DFT results

D022 TiAl3; PET-MAD-S 1.6 (machine-learned potential); softest optical mode frequency at q = 0 (negative if unstable): 205.5 cm⁻¹
Fe2CoNi in P4mm, No. 99, uniaxial [100] strain of +1.5%, laterally clamped; MACE-MPA-0 (machine-learned potential); energy difference ΔE with respect to the unstrained lattice: 1.994 meV per atom; stress along the uniaxial loading direction (positive for tension): 3.647 GPa
Nb2VS4 in Pc, No. 7; r²SCAN+rVV10; formation enthalpy: -1.3 eV per atom
RuAl6 in R-3, No. 148; DFT-r2SCAN; softest optical mode frequency at q = 0 (negative if unstable): 148.4 cm⁻¹
La on 3-plane ZnSe on InP(110); r²SCAN; electron SBH: 0.314 eV
BiCoF6 in P2/c, No. 13, transition: Néel; r²SCAN+U fit to orders, Monte Carlo; T_N from exchange constants fitted to spin-configuration energies: 26 K
HfVNb2N4 in P-6m2; DFT-r2SCAN; D(E) averaged from about 0.2 eV below to about 0.2 eV above EF: 0.235 states/eV per atom; isotropic shear modulus μ (Hill approximation): 186.6 GPa; Hill Young's modulus EH: 466.5 GPa; second-order elastic constant C11: 580.8 GPa; second-order elastic constant C12: 180.7 GPa; second-order elastic constant C13: 155.8 GPa
Na2CoTcO4 in P2/m, No. 10, double counting: following, kelvin: 600; PBEsol+DMFT at 600 K; share of the density of states projected onto magnetic ions at the poorer edge of that gap: 40 %
V3Co5Ni4 in C2/m, No. 12; DFT-r2SCAN; G-modulus: 112 GPa; Young's modulus E: 285 GPa
NiAs-type ScTe in P6_3/mmc, No. 194, +2.4% strain applied along the [0001] axis; MACE-MPA-0 (machine-learned potential); softest optical mode frequency at q = 0 (negative if unstable): 107.0 cm⁻¹
SrMg2Pt in Cmcm, No. 63; PBEsol with the coupling to phonons; Sommerfeld coefficient: 7.48 mJ/(mol K²)
TaSiGe2 in P-4m2, No. 115; DFT-r2SCAN (remark: doubtful); D(E) averaged from about 0.4 eV below to about 0.4 eV above EF: 0.613 states/eV per atom
NaAsTe2 in Ccc2; r²SCAN+rVV10; mass density: 4.96 g/cm3; atomization energy per atom: 2.70 eV per atom
CdIn2SeS3 in Imm2, No. 44; DFT-r2SCAN; volume per atom: 24 Å³/atom
Mg2Ru5Sn3 in C2/m; derived from the RPA on formation and cohesion (on PBEsol's orbitals); formation energy per magnesium atom in the random phase approximation: -0.94 eV
Hf3Rh3Ge2Si in P-62m, No. 189; DFT-r2SCAN; mass density: 11.72 g/cm3; ΔE vs. competing phases: 4 meV per atom; atomization energy per atom: 6.31 eV per atom; D(EF): 0.63 per eV per atom
Bi2MoO6 in Aea2, No. 41; r²SCAN+rVV10; formation enthalpy: -1.8 eV per atom
LuCoC in P4_2/mmc, No. 131; r²SCAN, from the optical spectrum; Drude plasma energy ħω_p: 2.62 eV
Sc3PbC in Pm-3m, No. 221; DFT (LDA); D(E) averaged from about 0.2 eV below to about 0.2 eV above EF: 0.486 states/eV per atom
Sr2AsBr in R-3m, No. 166; DFT (LDA); electron effective mass: 0.21 m_0
PdTe2 in P-3m1, -0.8% biaxial strain in the (0001) plane; DFT-PBEsol; unit-cell parameter a: 4.009 angstrom; c-axis lattice parameter: 5.111 angstrom; mass density: 8.442 g/cm3; mean nearest-neighbour distance: 2.691 angstrom; min. Te–1NN distance: 2.691 angstrom; distance from Te to its farthest first-shell neighbor: 2.691 angstrom [measured: unstrained PdTe2 (CdI2 type, P-3m1): density 8.29 g/cm³ (polycrystal); unstrained PdTe2 (P-3m1): a = 4.03, c = 5.12 Å]
O3-NaRhO2 in R-3m, No. 166; HSE06@PBE; calculated minimum direct band gap: 3.219 eV [measured: band gap 1.8 eV (298 K, UV-vis diffuse reflectance)]
MgCdZnS3 in P3m1; PBE+D3(BJ); calculated minimum direct band gap: 1.791 eV
ordered Ga0.5Al0.5P in P3m1, No. 156; DFT-PBEsol; softest optical mode frequency at q = 0 (negative if unstable): 85.69 cm⁻¹; ε∞ (isotropic average): 9.460; static refractive index n(0) averaged over directions: 3.076